Calculated properties

crystal, symmetry, theory, Reuss bulk modulus at 300 K by r2SCAN [GPa], experimental value
CaHgO2, R-3m, "r2SCAN, Reuss's bound at 300 K", 65.6, -
orthorhombic Ga3LaBaO7, "Cmm2, No. 35", "r2SCAN, Reuss's bound at 300 K", 100.7, -
orthorhombic NaGe3P3, "Pmc21, No. 26", "r2SCAN, Reuss's bound at 300 K", 28.0, -
cubic Mo3W, "Pm-3n, No. 223", "r2SCAN, Reuss's bound at 300 K", 273.6, -
full-Heusler GaFeCo2, -, "r2SCAN, Reuss's bound at 300 K", 187.3, -
tetragonal Ru2LaP2, "I4/mmm, No. 139", "r2SCAN, Reuss's bound at 300 K", 110.1, "bulk modulus = 105 GPa (ThCr2Si2-type tetragonal (uncollapsed), single crystal, high-pressure single-crystal x-ray diffraction)"